Q: What does r²SCAN+rVV10 with HSE06 band edges give for antisite Rb on the Ac sublattice in BiAc2Rb3S6 (No. 12) (remark: further charges may be stable)?
A: The emission linewidth at room temperature for electron capture by the -1 charge state is 0.46 eV.

Q: What does HSE06 give for Rb2Cu2HfS4 (C222) (-1.5% uniaxial strain along [001])?
A: The calculated Eg is 3.31 eV.

Q: What does r2SCAN give for a (010)-oriented surface of MoZr3C2N2 (No. 8) (4.8 Å thin film)?
A: The avg. NN distance rNN is 2.080 angstrom, the z_max − z_min of the slab's atomic positions is 3.410 angstrom and the smallest interatomic separation is 1.876 angstrom.

Task: estimate the r²SCAN+rVV10 result for BaLaPdSe3 (Cmcm).
Answer: L* (CIELAB colour) 52, a* coordinate in CIELAB color space 5, CIELAB b* -11 and CIELAB chroma C* 12

Task: estimate the PET-OMAD-S (machine-learned potential) result for AuPAs (No. 198).
Answer: polycrystalline longitudinal sound velocity 4.211 km s⁻¹, transverse sound velocity vt of the polycrystalline aggregate 2.018 km s⁻¹ and θD^el 255.5 K

Task: estimate the r2SCAN result for cadmium (No. 225).
Answer: volume 21.7 Å3/atom
Measurements on Cd (P63/mmc) find a volume of 21.59 Å³/atom (diffraction).

Task: estimate the r²SCAN+rVV10 result for P63/mcm Y5Ge3(10-10) on Pmc21 AlInN2(110) [wurtzite (10-10)] (remark: this method failed a lab check: work of separation).
Answer: work per unit area to separate the interface into two free surfaces 2.56 J m⁻²

Q: What does PBEsol give for In2GaAlAs4 (Amm2)?
A: The volume is 25.3 Å3/atom.